Simulation summary

Nb8RhCo2Sb4 (I-42m), neutral Sb vacancy, 30-atom cell, from the pure elements by r²SCAN -> defect formation energy 2.19 eV
HfMo2O8 (P-3m1, trigonal), (0001) in-plane biaxial strain of -3.6% by DD-RSH-CAM -> calculated minimum direct band gap 6.550 eV
Nb2WTiO8 (0 1 0) surface (Cmmm, orthorhombic), 3.4 Å thin film by GGA-PBEsol -> E_surf 1.21 J/m2
CaAgAu4In2 (R-3m, rhombohedral) by r²SCAN -> plasma energy ħω_p 6.39 eV, Fermi-surface rms average of v_F 9.59 ×10⁵ m/s, ρ_0λ product 11.9 ×10⁻¹⁶ Ω m², ħω_p,min 5.38 eV, highest plasma frequency ω_p in any direction 6.84 eV, best-axis ρλ 10.7 ×10⁻¹⁶ Ω m²
Y3ONS2 (C2/m, monoclinic), sulfur vacancy defect, 4i site, fractional coordinates 0.22, 0, 0.15, growth regime where this defect forms most readily by r2SCAN with HSE06 band edges (remark: further charges may be stable) -> E_f(q = +2, E_F = E_VBM) -2.35 eV, E_f(q = 0, E_F = E_VBM) 1.67 eV
Mn0.25Zn0.75Pd (P4/mmm, tetragonal), disordered solid solution by r²SCAN -> average magnitude of the local Mn spin moment (atomic spheres) 4.12 Bohr magnetons
C4H12Br4FeAs (F-43m) by SevenNet-l3i5+D3(BJ) (machine-learned potential) -> lowest Γ-point phonon frequency excluding acoustic modes (imaginary reported as negative) -160.6 1/cm
Pb5S2I6 (C2/m, monoclinic) by HSE -> lattice parameter a 14.964 Å, lattice parameter b 4.487 Å, lattice parameter c 14.933 Å, unit-cell angle β 98.81 ° [experiment: a = 14.338, b = 4.437, c = 14.552 Å (single crystal, single-crystal X-ray diffraction, on the paper's own axes)]